HSE06 run on ordered Mg0.5Zn0.5S0.75Te0.25(010) [Cm], 10.0 Å thick finished: theoretical E_gap = 3.35 eV
r2SCAN+U run on lanthanum nickel cobalt oxide La2NiCoO6 [R-3] finished: root mean square atomic displacement (O, ∥ c, 298 K) = 0.094 Å, root-mean-square displacement of oxygen perpendicular to the c axis at 298 K = 0.086 Å
LDA run on thallium cadmium rhodium iodide TlCdRhI6 [P312] (remark: doubtful: it includes the strain energy of another functional's geometry) finished: formation energy from the elements = -0.68 eV per atom
r2SCAN run on PdPtZn2 intermetallic [P4/mmm] finished: avg. Bader vol. (Pd) = 16.5 Å3, avg. Bader vol. (Pt) = 18.3 Å3, avg. Bader vol. (Zn) = 10.6 Å3
r2SCAN and HSE06 run on BaRuTeO6 [P312] (remark: signs depend on the cell's orientation) finished: piezoelectric charge coefficient d14 = -3.4 pC/N, piezoelectric charge coefficient d22 = -2.4 pC/N
HSE06 run on CsGaP [Immm] finished: theoretical smallest direct gap = 0.55 eV
r2SCAN run on Hf2ZrIrN [Cmcm] finished: hyperbolic spectral bandwidth Δ(ħω) = 0.00 eV, average interband dielectric loss factor ε″ over the 800–2500 nm band = 33
r2SCAN run on CaLa6Sc intermetallic [P4/mmm] finished: worst-axis resistivity scaling figure of merit ρ_0 × λ = 52.4 ×10⁻¹⁶ Ω m²
the RPA on two polymorphs (on r2SCAN's orbitals) run on tantalum carbide TaC [P63/mmc] finished: energy above the other polymorph in the random phase approximation = 3 meV/atom
r2SCAN run on bismuth chromium sulfide BiCrS2 [R-3m] finished: R at λ = 450 nm = 41 %, R at λ = 550 nm = 42 %, R at λ = 633 nm = 39 %, R at λ = 650 nm = 38 %
r2SCAN run on BaAgC2O6 [C2/c] (remark: may be too low, without LO-TO splitting) finished: phonon cutoff frequency = 1557 cm⁻¹
r2SCAN run on Cu [P6/mmm] finished: hyperbolic spectral bandwidth Δ(ħω) = 0.00 eV, average interband dielectric loss factor ε″ over the 800–2500 nm band = 19
r2SCAN+rVV10 run on C16H12NiO12 [P-1] finished: average electron effective mass = 3.10 m₀
r2SCAN run on FePt4ZnGa2 [P4/mmm] finished: electronic density of states at the Fermi level N(E_F) = 0.27 per eV per atom
r2SCAN run on Mg6NiCu5 intermetallic [Immm] finished: electronic density of states at the Fermi level N(E_F) = 0.33 per eV per atom
HSE06 run on K4PtO4 [C2/m] finished: theoretical smallest direct gap = 1.52 eV
r2SCAN run on Y3CS2 [C2/m] finished: B_0 = 105 GPa
PBEsol run on cadmium indium nitride Cd2InN [R-3m] (remark: doubtful) finished: c-axis unscreened plasma energy = 3.988 eV, ρλ along the c-axis = 17.76 10⁻¹⁶ Ω m²
r2SCAN+rVV10 run on barium palladium arsenide Ba3Pd2As3 [Cmcm] finished: CIELAB lightness L* = 67, CIE a* = 1, yellowness (b*) = 0.00, chroma (C*_ab) = 1
r2SCAN+rVV10 run on RbAg2BrCl2 [P21/m] finished: EFG tensor eigenvalue V_zz for Rb = 1.70 ×10²¹ V/m², (V_xx − V_yy)/V_zz at the Rb site = 0.30, size of the Rb NMR quadrupolar coupling C_Q = 5.50 MHz, highest Rb NQR frequency = 2.79 MHz, EFG tensor eigenvalue V_zz for Ag = 4.88 ×10²¹ V/m², (V_xx − V_yy)/V_zz at the Ag site = 0.83
HSE06 run on Tl4Sb2O5 [Cm] finished: theoretical E_gap = 2.44 eV
LDA run on beta-SnTe finished: atomic volume = 30.9 A^3/atom [experiment: volume = 31.55 Å³/atom (diffraction)]
r2SCAN run on MgSi(BO3)2 [R-3] finished: ⟨q_Bader⟩(Mg) = 1.78 e, ⟨q_Bader⟩(Si) = 3.35 e, ⟨q_Bader⟩(B) = 2.43 e, ⟨q_Bader⟩(O) = -1.67 e
HSE06+SOC run on ordered Hg0.5Zn0.5Te [I-42d], electron carriers finished: Seebeck coefficient S at T = 300 K and doping concentration 1e+18 cm⁻³ = -160 uV/K, Seebeck coefficient S at T = 300 K and doping concentration 1e+19 cm⁻³ = -50 uV/K